Simulation summary

* diopside (CaMgSi2O6), ion: Mn2+, site: Ca: a hybrid's calculation of manganese's light (HSE06 ΔSCF on r²SCAN+U's structure, scaled to measurement) Mn²⁺ emission energy 2.17 eV
* CaRh2O4 (space group Pnma): a hybrid's calculation of manganese's light (HSE06 ΔSCF on r²SCAN+U's structure, scaled to measurement) Mn²⁺ emission energy 2.352 eV
* Ba2ZnTeO6 (space group R-3m): a hybrid's calculation of manganese's light (HSE06 ΔSCF on r²SCAN+U's structure, scaled to measurement) Mn²⁺ emission energy 1.68 eV